{"formula": "MgTiNi2", "sg": "Fm-3m", "xc": "EAM (force field)", "wavenumber of the lowest-lying optical phonon at the Brillouin zone centre (negative if imaginary) [cm⁻¹]": 162.1}
{"formula": "Li5UO6", "sg": "C2/m", "xc": "HSE06", "calculated bandgap Eg for a single spin orientation [eV]": 3.96}
{"formula": "BiGaSnO5", "sg": "C2/c", "xc": "r2SCAN", "Vzz at the Bi nucleus [×10²¹ V/m²]": 42.4, "EFG asymmetry (Bi)": 0.68, "Bi quadrupolar coupling constant CQ (absolute value) [MHz]": 433, "highest zero-field quadrupole resonance frequency of the Bi nuclei [MHz]": 69.4, "Vzz at the Ga nucleus [×10²¹ V/m²]": 3.10, "EFG asymmetry (Ga)": 0.29}
{"formula": "YPd", "sg": "Cmcm", "xc": "r2SCAN", "orbital-resolved DOS at EF for Y 4d (eV⁻¹ per Y atom)": 0.84, "orbital-resolved DOS at EF for Pd 4d (eV⁻¹ per Pd atom)": 0.11}
{"formula": "In2CrGeSe6", "sg": "C2/c", "xc": "r2SCAN+rVV10 shifted to the HSE06 gap", "calculated blueshift of the absorption onset from the bandgap [eV]": 0.02, "direct absorption edge (α = 10 μm⁻¹) [eV]": 1.29, "direct absorption coefficient at 589 nm [per μm]": 22, "ideal solar conversion efficiency of a 0.5 micron thick PV cell without phonon-assisted absorption [%]": 12.8}
{"formula": "Sb2Te3/WSSe heterobilayer", "xc": "HSE06 with r2SCAN's spin-orbit shift", "calculated energy gap of the bottom layer [eV]": 1.904, "calculated energy gap of the top layer [eV]": 0.718}
{"formula": "β-ruthenium tetraphosphide", "sg": "P-1", "xc": "r2SCAN+SOC", "spin splitting ΔEVB [meV]": 0.00, "spin-splitting parameter α of the valence band [eV Å]": 0.00, "conduction-band spin splitting Δc [meV]": 0.00, "CB spin-splitting coefficient α [eV Å]": 0.00}
{"formula": "YAl2N3", "sg": "Cmc2_1", "xc": "r2SCAN", "shear modulus G [GPa]": 82.3, "E-modulus [GPa]": 214, "Poisson's coefficient ν": 0.30, "mass per unit volume [g/cm3]": 4.12, "bulk modulus of elasticity [GPa]": 176, "A^U": 0.17}
{"formula": "NbPdAuZn", "sg": "P4mm", "xc": "r2SCAN", "calculated band-gap energy [eV]": 0.00}
{"formula": "ZnHF", "sg": "Pmn2_1", "case": "lattice fixed to that of MgHF", "xc": "GW (G₀W₀@PBE)", "calculated direct band gap [eV]": 4.545, "median optical transition energy [eV]": 8.110}
{"formula": "Al4N2PAs", "sg": "P3m1", "xc": "r2SCAN", "wavenumber of the lowest-lying optical phonon at the Brillouin zone centre (negative if imaginary) [cm⁻¹]": 69.45}
{"formula": "Hg4BeSe5", "sg": "I-4", "case": "(210) surface", "xc": "r2SCAN+rVV10", "surface energy [J m⁻²]": 0.36}
{"formula": "K4CuAgSb2", "sg": "C2/m", "xc": "r2SCAN+rVV10", "formation energy per atom [eV/atom]": -0.43}
{"formula": "K3Tl3ZnF8", "sg": "R-3m", "xc": "r2SCAN", "conduction-band density-of-states effective mass [m0]": 3.7, "CB effective density of states at room temperature [cm^-3]": 1.8e+20, "energy of the next conduction band above the lowest one [eV]": 0.25, "effective mass of holes [m0]": 13, "effective hole mass for density of states calculations [m0]": 11, "VB effective density of states at room temperature [cm^-3]": 8.9e+20}
{"formula": "aluminum antimonide (AlSb)", "sg": "F-43m", "xc": "r2SCAN+SOC", "S_undoped(900 K) [uV/K]": -117}
{"formula": "SrMg9Ga3", "sg": "C2/m", "case": "(010) surface, ending in half a plane of SrMgGa over 2 Mg", "xc": "r2SCAN", "outward displacement of the outermost Sr atoms relative to the slab centre [Å]": -0.05, "outward displacement of the outermost Mg atoms relative to the slab centre [Å]": 0.07, "outward displacement of the outermost Ga atoms relative to the slab centre [Å]": -0.28}
{"formula": "SrY2Ge2", "sg": "P4/mbm", "xc": "r2SCAN", "Vzz at the Ge nucleus [×10²¹ V/m²]": 11.1, "EFG asymmetry (Ge)": 0.32, "Ge quadrupolar coupling constant CQ (absolute value) [MHz]": 52.7, "highest zero-field quadrupole resonance frequency of the Ge nuclei [MHz]": 8.72}
{"formula": "LaAcCuO4", "sg": "I4mm", "xc": "r2SCAN shifted to the HSE06 gap", "direct absorption edge (α = 1 μm⁻¹) [eV]": 3.38, "calculated blueshift of the absorption onset from the bandgap [eV]": 0.38, "direct absorption edge (α = 10 μm⁻¹) [eV]": 3.51, "direct absorption coefficient at 589 nm [per μm]": 0.00, "ideal solar conversion efficiency of a 0.5 micron thick PV cell without phonon-assisted absorption [%]": 1.6}
{"formula": "HfZrRu2", "sg": "P4/mmm", "xc": "r2SCAN", "λ_dip (reflectance) [nm]": 450, "R at the reflectance dip [%]": 47}
{"formula": "Sc3HfRh2", "sg": "Pmc2_1", "xc": "r2SCAN", "volume [Å³/atom]": 19.6}
{"formula": "Nb3Mn5Co3Al", "sg": "P3m1", "xc": "r2SCAN", "minimum Co–Co interatomic distance [Å]": 2.34, "minimum Mn–Co interatomic distance [Å]": 2.35, "minimum Mn–Mn interatomic distance [Å]": 2.37, "minimum Co–Al interatomic distance [Å]": 2.71, "minimum Nb–Nb interatomic distance [Å]": 2.74, "minimum Nb–Co interatomic distance [Å]": 2.78}
{"formula": "Cd4ZnS4Se", "sg": "Imm2", "case": "(0 1 0) face, 6.1 Å thick film", "xc": "vdW-DF-C09", "remark": "doubtful: it includes the strain energy of another functional's geometry", "surface energy [J m⁻²]": 0.65}
{"formula": "LaMoN3", "sg": "R3c", "case": "electrons", "xc": "r2SCAN+SOC", "remark": "The undoped crystal's own electrons and holes change the coefficient by 10 μV/K or more up to 10¹⁸ per cm³ at 900 K, and the second set's often at heavier doping and lower temperature too. Those values hang on the gap, and on giving electrons and holes the same relaxation time. r2SCAN usually makes a gap too narrow. HSE06 gives these bands a gap of 1.91 eV", "thermoelectric power at room temperature and a carrier density of 1e+18 cm⁻³ [uV/K]": -635, "thermoelectric power at room temperature and a carrier density of 1e+19 cm⁻³ [uV/K]": -437, "thermoelectric power at room temperature and a carrier density of 1e+20 cm⁻³ [uV/K]": -245, "thermoelectric power at room temperature and a carrier density of 1e+21 cm⁻³ [uV/K]": -91}
{"formula": "lanthanum bismuthide (LaBi)", "sg": "Fm-3m", "xc": "r2SCAN+rVV10", "elastic constant C11 [GPa]": 131, "elastic constant C12 [GPa]": 14.2, "elastic constant C44 [GPa]": 19.7}
{"formula": "Sc3MgN", "sg": "P21/m", "xc": "r2SCAN", "volume [Å³/atom]": 19.1}
{"formula": "Ba3Ni2Zn", "sg": "Pnma", "xc": "r2SCAN", "resistivity–mean free path product along the worst axis [×10⁻¹⁶ Ω m²]": 69.1}
{"formula": "potassium tetrafluoroaluminate (KAlF4)", "sg": "P4/mbm", "xc": "r2SCAN", "volume [Å³/atom]": 13.0, "measured": "volume = 13.05 Å³/atom (diffraction)"}
{"formula": "scandium tantalate (ScTaO4)", "sg": "C2/c", "case": "lattice fixed to that of LuTaO4", "xc": "HSE06", "calculated band-gap energy [eV]": 5.33}
{"formula": "La2Pt4Zn3Al", "sg": "P-4m2", "xc": "r2SCAN", "formation energy per atom [eV/atom]": -0.95}
{"formula": "copper magnesium tin selenide (Cu2MgSnSe4)", "sg": "Pmn2_1", "xc": "r2SCAN", "shear modulus G [GPa]": 21.8, "E-modulus [GPa]": 58.3, "Poisson's coefficient ν": 0.33, "mass per unit volume [g/cm3]": 5.06, "bulk modulus of elasticity [GPa]": 58.7, "A^U": 0.29, "measured": "Cu2MgSnSe4 (tetragonal, I-42m): density = 5.197 g/cm³ (polycrystal, calculated from X-ray cell)"}
{"formula": "ThAu2Hg", "sg": "Fm-3m", "xc": "r2SCAN", "unscreened Drude ħω_p [eV]": 6.05, "energy of the lowest-lying plasmon [eV]": 12.18, "LSPR quality factor −ε′/ε″ (λ = 633 nm)": 1.2, "αs (opaque sample) [%]": 32, "daylight transmittance of a 10 nm film [%]": 51, "mean imaginary dielectric constant ε₂ due to interband transitions at wavelengths of 800 to 2500 nm": 37}
{"formula": "1T-zirconium ditelluride", "xc": "PBEsol+SOC", "resistivity ρ at 300 K [μΩ·cm]": 58.0}